DFT results

Q: What does r²SCAN with HSE06 band edges give for the Si(Ga) defect in defect chalcopyrite zinc gallium selenide (site 2c at 0 0.5 0.25)?
A: The number of unpaired electrons per defect of charge +1 is 0.00, the number of unpaired electrons per defect of charge 0 is 1 and the number of unpaired electrons per defect of charge -1 is 0.00.

Q: What does HISS give for Hf6Al3CN2 in C2/m?
A: The calculated E_gap is 0.00 eV.

Task: estimate the DFT-r2SCAN result for K2Zn(SO4)2·6H2O in P21/c.
Answer: shortest H–O distance 0.98 Å, shortest S–O distance 1.48 Å, shortest Zn–O distance 2.02 Å and shortest K–O distance 2.72 Å

Task: estimate the r²SCAN with HSE06 band edges result for O vacancy in CsScMo2O8 in P-3m1 (site 6i at 0.17 0.83 0.35, in the growth that favours it most) (remark: further charges may be stable).
Answer: E_form (E_F at midgap) 0.62 eV

Task: estimate the DFT-r2SCAN result for LaScS2 in R3m.
Answer: lightness in the CIE L*a*b* color space 63, color coordinate a* 18, b* 29 and CIE 1976 a,b chroma 34

Task: estimate the r²SCAN+rVV10 result for K6HgO2 in P-31m.
Answer: reflectance trough wavelength 740 nm and dip reflectivity R_dip 16 %

Q: What does r²SCANh give for Ba2InTaO6 in Fm-3m?
A: The calculated E_gap is 5.70 eV.

Q: What does r²SCAN with HSE06 band edges give for the interface between RhO2 and 3C-SiC(001) (remark: this method failed its lab check)?
A: The n-type SBH is -0.12 eV and the p-type SBH is 2.34 eV.

Task: estimate the r²SCAN0 result for Rb2HfIBr5 in I4mm (+1.5% shear strain between [110] and [001]).
Answer: calculated minimum vertical band gap 4.725 eV

Q: What does r²SCAN+rVV10 give for RbNaScCl5 in C2/c?
A: The E_form is -2.35 eV per atom.

Task: estimate the DFT-r2SCAN result for Ta3Zn4 in I4/mmm.
Answer: lightness in the CIE L*a*b* color space 76, color coordinate a* 0.00, b* 1 and CIE 1976 a,b chroma 1

Q: What does r²SCAN with HSE06 band edges give for the V(Mg) defect in calcium magnesium pyrophosphate in P-1?
A: The number of unpaired electrons per defect of charge +2 is 0.00, the number of unpaired electrons per defect of charge +1 is 1, the number of unpaired electrons per defect of charge 0 is 0.00, the number of unpaired electrons per defect of charge -1 is 1 and the number of unpaired electrons per defect of charge -2 is 0.00.

Task: estimate the DFT-r2SCAN result for a nearest-neighbor V(Sb)–Ga(Sb) pair in zincblende gallium antimonide in F-43m (remark: Ga_Sb–v_Sb(-3) can rearrange into a lower defect; the host may rearrange around Ga_Sb–v_Sb(-3); Ga_Sb–v_Sb can rearrange into a lower defect; v_Sb(-1) can rearrange into a lower defect; v_Sb can rearrange into a lower defect).
Answer: E_bind for (Ga(Sb)–V(Sb))⁻³ from Ga(Sb)⁻² + V(Sb)⁻¹ (positive = bound) 0.10 eV

Task: estimate the DFT-r2SCAN result for Ruddlesden-Popper Sr2TiO4 in I4/mmm.
Answer: high-frequency dielectric constant ε_∞ (r2SCAN) 4.55
In the lab, it shows an electronic permittivity of 4.5 (powder, infrared reflectivity fit).

Q: What does DFT-r2SCAN give for La2Pd2In in Cmmm?
A: The (ρλ)_max (worst transport axis) is 25.7 ×10⁻¹⁶ Ω m².

Q: What does DFT-PBEsol give for CsMg4PAs2 in P4/mmm (remark: without LO-TO splitting)?
A: The highest phonon wavenumber at q = 0 (without LO–TO splitting) is 318 cm-1.

Q: What does DFT-r2SCAN give for B2 TiOs?
A: The ħω_p is 4.2 eV, the v_F,rms is 0.77 ×10⁶ m/s, the sum of the spin-up and spin-down DOS at the Fermi energy is 0.16 per eV per atom, the λ_ep is 0.09, the transport EPC parameter is 0.08 and the λ_tr-weighted median phonon energy is 28 meV.

Q: What does DFT-HSE06 give for Sr5FeTi4O15 in C2/m?
A: The calculated E_gap is 1.77 eV.

Q: What does r²SCAN + spin-orbit coupling give for Ge(SeO3)2 in Pa-3?
A: The VB spin splitting is 0.00 meV, the valence-band spin-splitting strength α_v is 0.00 eV Å, the SOC-induced conduction-band spin splitting is 0.00 meV and the spin-splitting strength α in the conduction band is 0.00 eV Å.

Task: estimate the r²SCAN+rVV10 result for Sc2SSe2 in Immm.
Answer: E_form -2.06 eV per atom

Task: estimate the DFT-r2SCAN result for Mg5InGa4 in P4/mmm.
Answer: reflectance trough wavelength 520 nm and dip reflectivity R_dip 45 %

Task: estimate the DFT-PBEsol result for BaMnSO in P21/m (+1% biaxial strain in the (010) plane) (remark: doubtful: it relaxed to a cell whose proportions differ from the given one's by over 8%).
Answer: highest zone-center phonon frequency of the computed cell 625.6 cm-1, maximum spin magnetic moment on a single atom 3.460 Bohr magnetons, strain energy E_s 1.828 meV/atom and average in-plane normal stress (+ tensile, − compressive) 1.512 GPa

Q: What does r²SCAN+U give for AcNiF6 in P-1?
A: The calculated minimum direct energy gap is 1.42 eV.

Q: What does DFT-HSE06 give for BaPdH2Cl8 in P-1?
A: The calculated minimum direct energy gap is 2.59 eV and the calculated band gap with SOC is 2.52 eV.

Q: What does vdW-DF3-opt2 give for manganese bismuth telluride in R-3m?
A: The G (polycrystalline average) is 19.7 GPa, the E (polycrystalline average) is 49.7 GPa, the isotropic Poisson ratio ν is 0.263, the C11 is 67.3 GPa, the C12 is 22.8 GPa and the C13 is 24.4 GPa.

Q: What does GW (G0W0@r²SCAN) give for Sr3Ga4O9 in P-1?
A: The calculated E_gap is 5.53 eV.

Task: estimate the DFT-r2SCAN result for Tb2Ni2Al in Immm.
Answer: abs(C_Q) for Al 6.67 MHz and max. NQR freq. (Al) 1.88 MHz

Q: What does r²SCAN + spin-orbit coupling give for ZrTi2Co3 in P4/mmm?
A: The magnetocrystalline anisotropy energy per unit volume is -0.15 MJ/m³, the E_MAE is -0.027 meV per magnetic atom and the spin magnetisation is 0.39 T.

Q: What does DFT-r2SCAN give for a neutral Pd-on-Hf antisite in HfPd2Si2 in I4/mmm (25-atom cell)?
A: The N(E) within ~0.4 eV of E_F is 0.453 states/eV per atom.

Q: What does DFT-r2SCAN give for Y3NiSn3 in C2/m?
A: The E_form is -0.78 eV per atom.

Q: What does DFT-r2SCAN give for Fe2CoNi3 in Cmmm?
A: The Fe 3d PDOS per atom integrated over occupied states is 6.6, the E_F-referenced center of mass of the occupied Fe 3d partial DOS is -3.36 eV, the Co 3d PDOS per atom integrated over occupied states is 7.8, the E_F-referenced center of mass of the occupied Co 3d partial DOS is -2.78 eV, the Ni 3d PDOS per atom integrated over occupied states is 8.8 and the E_F-referenced center of mass of the occupied Ni 3d partial DOS is -2.46 eV.

Q: What does DFT-r2SCAN give for Ca5LaIn3 in P63/mcm?
A: The Ca 3d PDOS at E_F (states/eV/Ca atom) is 0.66, the La 5d PDOS at E_F (states/eV/La atom) is 1.23, the La 4f PDOS at E_F (states/eV/La atom) is 0.12, the In 5s PDOS at E_F (states/eV/In atom) is 0.018 and the In 5p PDOS at E_F (states/eV/In atom) is 1.31.